Simulation summary

DFT (r2SCAN) run on Ca2Au3Zn4Al (P-4m2) finished: energy above hull (E_hull) = 42 meV/atom, E_coh per atom = 2.89 eV atom⁻¹, D(EF) = 0.44 per eV per atom, band-structure Sommerfeld coefficient γ_band = 10.3 mJ/(mol K²), density = 8.16 g/cm^3, formation enthalpy with spin-orbit coupling = -0.511 eV atom⁻¹
PBEsol+DMFT run on TiFe3In2 (P4/mmm) finished: coefficient of the T-linear term in the electronic heat capacity = 71.22 mJ/(mol K²)
PBEsol+DMFT run on Y3CoTe (P2_1/m) finished: coefficient of the T-linear term in the electronic heat capacity = 7.790 mJ/(mol K²)
DFT (r2SCAN) run on LaMg3Ni2 (C2/m) finished: energy above hull (E_hull) = 80 meV/atom, E_coh per atom = 3.17 eV atom⁻¹, D(EF) = 0.50 per eV per atom, band-structure Sommerfeld coefficient γ_band = 7.14 mJ/(mol K²), density = 4.50 g/cm^3
DFT (r2SCAN) run on Ag2Au4Zn (Cmmm) finished: energy above hull (E_hull) = 60 meV/atom, E_coh per atom = 3.05 eV atom⁻¹, D(EF) = 0.26 per eV per atom, band-structure Sommerfeld coefficient γ_band = 4.34 mJ/(mol K²), density = 14.73 g/cm^3, formation enthalpy with spin-orbit coupling = -0.063 eV atom⁻¹
r²SCAN+rVV10 run on La6P2SeS3 (C2/m) finished: energy above hull (E_hull) = 8 meV/atom, E_coh per atom = 5.96 eV atom⁻¹, D(EF) = 0.40 per eV per atom, band-structure Sommerfeld coefficient γ_band = 11.2 mJ/(mol K²), density = 5.59 g/cm^3
DFT (r2SCAN) run on Ca2Pt2ZnAl (Ibam) finished: energy above hull (E_hull) = 29 meV/atom, E_coh per atom = 4.35 eV atom⁻¹, D(EF) = 0.42 per eV per atom, band-structure Sommerfeld coefficient γ_band = 6.00 mJ/(mol K²), density = 7.51 g/cm^3, formation enthalpy with spin-orbit coupling = -0.898 eV atom⁻¹
DFT (r2SCAN) run on Y2Ni3Ir (R-3m) finished: energy above hull (E_hull) = 0.0 meV/atom, E_coh per atom = 5.42 eV atom⁻¹, D(EF) = 1.05 per eV per atom, band-structure Sommerfeld coefficient γ_band = 14.82 mJ/(mol K²), density = 9.59 g/cm^3, formation enthalpy with spin-orbit coupling = -0.533 eV atom⁻¹
DFT (r2SCAN) run on Na2PdP (Cmcm) finished: energy above hull (E_hull) = 31 meV/atom, E_coh per atom = 2.91 eV atom⁻¹, D(EF) = 0.51 per eV per atom, band-structure Sommerfeld coefficient γ_band = 4.84 mJ/(mol K²), density = 3.76 g/cm^3
DFT (r2SCAN) run on Ba2Pd12Sn7 (P-3) finished: energy above hull (E_hull) = 51 meV/atom, E_coh per atom = 4.20 eV atom⁻¹, D(EF) = 0.51 per eV per atom, band-structure Sommerfeld coefficient γ_band = 25.0 mJ/(mol K²), density = 9.21 g/cm^3, formation enthalpy with spin-orbit coupling = -0.569 eV atom⁻¹
r²SCAN+rVV10 run on Y4SnTe4 (C2/m) finished: heat capacity at 50 K and constant volume = 101.7 J/(mol K), heat capacity at 100 K and constant volume = 176.4 J/(mol K), heat capacity at 200 K and constant volume = 210.6 J/(mol K), heat capacity at 298 K and constant volume = 217.8 J/(mol K), heat capacity at 600 K and constant volume = 223.2 J/(mol K), heat capacity at 1000 K and constant volume = 224.1 J/(mol K)
DFT (r2SCAN) run on TiTa6Sn (Amm2) finished: energy above hull (E_hull) = 75 meV/atom, E_coh per atom = 7.01 eV atom⁻¹, D(EF) = 1.00 per eV per atom, band-structure Sommerfeld coefficient γ_band = 18.88 mJ/(mol K²), density = 14.22 g/cm^3, formation enthalpy with spin-orbit coupling = -0.052 eV atom⁻¹
DFT (r2SCAN) run on TiPtSi (P-62m) finished: energy above hull (E_hull) = 45 meV/atom, E_coh per atom = 6.03 eV atom⁻¹, D(EF) = 0.35 per eV per atom, band-structure Sommerfeld coefficient γ_band = 2.49 mJ/(mol K²), density = 10.13 g/cm^3, formation enthalpy with spin-orbit coupling = -1.017 eV atom⁻¹
PBEsol+DMFT run on ScMo2Al3In (Fmm2) finished: coefficient of the T-linear term in the electronic heat capacity = 9.023 mJ/(mol K²)
PBEsol+DMFT run on Hf2VS6 (R-3), at 2 GPa finished: coefficient of the T-linear term in the electronic heat capacity = 38.799 mJ/(mol K²)
DFT (r2SCAN) run on YRh5Sn2 (Immm) finished: energy above hull (E_hull) = 136 meV/atom, E_coh per atom = 5.17 eV atom⁻¹, D(EF) = 0.87 per eV per atom, band-structure Sommerfeld coefficient γ_band = 16.32 mJ/(mol K²), density = 9.64 g/cm^3, formation enthalpy with spin-orbit coupling = -0.435 eV atom⁻¹
DFT (r2SCAN) run on crystalline CuBi finished: relative formation volume ΔVf/V_elements = -6.84 %, ΔfH = 16.32 kJ/mol, energy above the convex hull of competing phases = 16.4 kJ/mol
PBEsol+DMFT run on NbPtAl2 (P4/mmm), -0.75% uniaxial strain along [001] finished: coefficient of the T-linear term in the electronic heat capacity = 5.464 mJ/(mol K²)
DFT (r2SCAN) run on In3O2F5 (Pnma) finished: phonon contribution to the entropy (T = 50 K) = 14 J/(mol K), phonon contribution to the entropy (T = 100 K) = 56 J/(mol K), phonon contribution to the entropy (T = 200 K) = 150 J/(mol K), phonon contribution to the entropy (T = 298 K) = 226 J/(mol K), phonon contribution to the entropy (T = 600 K) = 384 J/(mol K), phonon contribution to the entropy (T = 1000 K) = 507 J/(mol K)
r²SCAN+U+rVV10 run on Rb3Mn2Br2Cl5 (I4/mmm) finished: heat capacity at 50 K and constant volume = 148 J/(mol K), heat capacity at 100 K and constant volume = 233 J/(mol K), heat capacity at 200 K and constant volume = 278 J/(mol K), heat capacity at 298 K and constant volume = 289 J/(mol K), heat capacity at 600 K and constant volume = 296 J/(mol K), heat capacity at 1000 K and constant volume = 299 J/(mol K)
r²SCAN+rVV10 run on TlYbInTe3 (Cmcm) finished: energy above hull (E_hull) = 54 meV/atom, E_coh per atom = 3.34 eV atom⁻¹, D(EF) = 0.47 per eV per atom, band-structure Sommerfeld coefficient γ_band = 6.66 mJ/(mol K²), density = 7.24 g/cm^3, formation enthalpy with spin-orbit coupling = -0.845 eV atom⁻¹
r²SCAN with the coupling to phonons run on vanadium disilicide (F222), spin-orbit: if heavy finished: γ (r2SCAN, with SOC correction if any) = 4.66 mJ/(mol K²) [experiment: VSi2 (P6222): Sommerfeld coefficient 6.06 mJ/(mol K²) (low-temperature specific heat)]
PBEsol+DMFT run on Rh5Au4 (I4/mmm) finished: coefficient of the T-linear term in the electronic heat capacity = 55.287 mJ/(mol K²)
first-order quasi-harmonic phonons in HSE06+D3 (with r²SCAN's k-mesh correction) run on B3 beryllium telluride (BeTe) finished: coefficient of linear thermal expansion αL at 300 K, averaged over directions (HSE06 hybrid functional) = 6.6 10⁻⁶/K, average linear CTE (300–1000 K, HSE06) = 8.3 10⁻⁶/K, thermodynamic Grüneisen parameter at 300 K calculated with the HSE06 hybrid functional = 0.83, (∂P/∂T)_V at 300 K (HSE06) = 1.30 MPa/K, HSE06-calculated bulk modulus in the Reuss approximation at T = 300 K = 64.9 GPa, heat capacity at constant pressure at 300 K by HSE06 = 40.4 J/(mol K) [experiment: linear thermal expansion coefficient 7.66 10⁻⁶/K (300 K, handbook value), bulk modulus 66.8 GPa (zinc blende (B3), powder, 300 K)]